| Crystal | Space group | Case | Functional | Remark | Result | measured |
|---|---|---|---|---|---|---|
| Zr2WC2P | P3m1 | - | r2SCAN | - | net spin moment 0.00 Bohr magnetons per atom | - |
| orthorhombic MgGeN2 | Pna21 | biaxially strained by -2.25% in the (001) plane, cell otherwise fixed | PBE | - | lowest zone-centre optic mode frequency (negative when imaginary) 154.1 cm-1; average electronic part of the relative permittivity 4.894; mean long-wavelength refractive index 2.212 | - |
| HfMnB4 | Cmmm | wavelength: 633, thickness: 10 | r2SCAN | - | plasma frequency anisotropy ωp,mid/ωp,max along the principal axes 0.93; R(633 nm) 52 %; plasmonic FOM (−Re ε/Im ε) at 633 nm 0.00; CIELAB lightness 75; redness (a*) 2; b* 4 | - |
| NbOTe | - | sheet | PW91 | - | computed band gap 0.00 eV | - |
| GaAs, doped with 10^16.8 cm⁻³ Be, grown at 900 °C with anion share 0.5 | - | - | VASP (PBEsol) | - | log₁₀ of the valence-band hole concentration in cm⁻³ 16.86; acceptor ionization energy EA 0.0202 eV; base-10 logarithm of the equilibrium solubility in cm⁻³ 20.77; supersaturation of the dopant -1.51 eV | - |
| wurtzite InN | P63mc | - | PBEsol | - | volume per atom 15.4 Å^3/atom | volume 15.39 Å³/atom (diffraction) |
| BeSnS2 | P-4m2 | constrained to the BeZnS2 lattice | HSE03 | - | computed band gap 0.00 eV | - |
| ScSeBr | Pmmn | - | a calculation of effective masses (r2SCAN on HSE06+D3's structure, without spin-orbit coupling) | - | average hole effective mass 0.57 mₑ; electron density-of-states effective mass 2.34 mₑ; electron effective mass in the lightest direction 0.94 mₑ; heaviest principal electron mass 1.75 mₑ; vertical energy gap from the conduction band edge to the next band up 0.00 eV; hole DOS mass 1.22 mₑ | - |
| CaCN2 | R-3m | - | LDA | - | volume per atom 13.8 Å^3/atom | volume 14.54 Å³/atom (diffraction) |
| GdPd3B | Pm-3m | - | r2SCAN | - | calculated density 10.11 g/cc; cohesive energy of the solid 5.09 eV per atom; density of states at the Fermi level 0.57 per eV per atom | - |
| BaPrNiO4 | Cmmm | u: 7.0, j: 0.7, double counting: following, kelvin: 1200 | PBEsol+DMFT at 1200 K with U = 7 eV and J = 0.7 eV | 4f levels left out | magnetic-ion share of the DMFT DOS at the gap edge where that share is smaller (0 if gapless or if a wide band sets the gap) 30 % | - |
| Hg6S2Se3Te | P3m1 | +2% biaxial strain in the (0001) plane | vdW-DF2 | - | computed band gap 0.00 eV | - |
| InHf4N3 | P63/mmc | - | r2SCAN | - | signed spin polarisation of the current (majority +, minority −) 0.0 %; ħω_p (minimum over directions) 2.87 eV; maximum plasma frequency over all directions 2.87 eV; electron mean free path–resistivity product λρ_0 28.1 10⁻¹⁶ Ω m²; resistivity–mean free path product along the most favorable axis 27.8 10⁻¹⁶ Ω m²; resistivity times electron mean free path along the axis where the product is largest 28.7 10⁻¹⁶ Ω m² | - |
| FrAl3O5 | C2/c | - | r2SCAN | - | heat of formation -2.99 eV per atom | - |
| NdGa2Al2 | I4/mmm | - | r2SCAN | - | calculated density 5.72 g/cc; ΔE vs. competing phases 3 meV/atom; density of states at the Fermi level 0.41 per eV per atom | - |
| MnFe2TcO6 | R32 | - | r2SCAN+U | - | calculated density 5.61 g/cc; ΔE vs. competing phases 47 meV/atom | - |
| Li2MnO2 | Immm | - | r2SCAN+rVV10 | - | calculated density 3.19 g/cc; cohesive energy of the solid 4.37 eV per atom | - |
| ZrS2 | P63mc | 2D sheet, thickness of 3 layers | LDA | - | energy of cleavage 0.25 J/m² | - |
| CsGaSe2-mC16 | - | - | G0W0@r2SCAN, before the exciton | - | computed QP gap Eg (G₀W₀, no e–h interaction) 4.35 eV | - |
| FePO4 | I-4 | - | r2SCAN+U | - | calculated density 2.51 g/cc | FePO4 (α, trigonal, P3121): density 3.05 g/cm³ (298 K, average of several determinations, X-ray crystal structure) |
| tetragonal trirutile CrTa2O6 | - | - | PBE | - | site magnetic moment (max.) 2.68 μ_B; net magnetization 0.00 T; magnitude of the spin polarization at the Fermi level 0.0 %; FM stabilisation energy against the most favourable competing order -27 meV per magnetic atom | - |
| LiZn3SbSe2 | Imm2 | - | HSE06 | - | heat of formation -0.65 eV per atom | - |
| K2Ti3F11 | Amm2 | - | r2SCAN+U | - | calculated density 2.67 g/cc | - |
| (H3O)LuF4 | Cc | - | PBE | - | computed smallest direct band-gap energy Eg,dir 6.78 eV | - |
| Ca2CdWO6 | P21/c | - | r2SCAN | - | calculated density 6.21 g/cc; ΔE vs. competing phases 9 meV/atom; cohesive energy of the solid 5.66 eV per atom | - |
| Ti4CP2 | P-62m | - | PBEsol | - | heat of formation -1.17 eV per atom | - |
| AuCuAl2 | P2/m | - | LDA | - | lowest zone-centre optic mode frequency (negative when imaginary) 102.4 cm-1 | - |
| GeC | R-3m | +3% strain along [1-100], no Poisson relaxation | GFN1-xTB (tight binding) | - | hole eff. mass (directional harmonic avg.) 0.221 mₑ; strain energy 9.672 meV/atom; uniaxial stress (tension positive) 7.733 GPa | - |
| defect chalcopyrite ZnGa2Te4 | - | - | PBEsol | - | Voigt–Reuss–Hill shear modulus 21.56 GPa; E_Hill 53.63 GPa; C11 52.70 GPa; C12 24.13 GPa; C13 26.32 GPa | - |
| Li4Tl | I4/m | - | r2SCAN | - | volume per atom 18.7 Å^3/atom | - |
| KNi2Te2 | I4/mmm | - | r2SCAN | the magnetic order is undecided | site magnetic moment (max.) 0.66 μ_B; net magnetization 0.00 T; magnitude of the spin polarization at the Fermi level 0.0 %; FM stabilisation energy against the most favourable competing order -1 meV per magnetic atom | - |
| ScInAl2O6 | R3 | - | HSE06 | - | computed band gap 5.20 eV | - |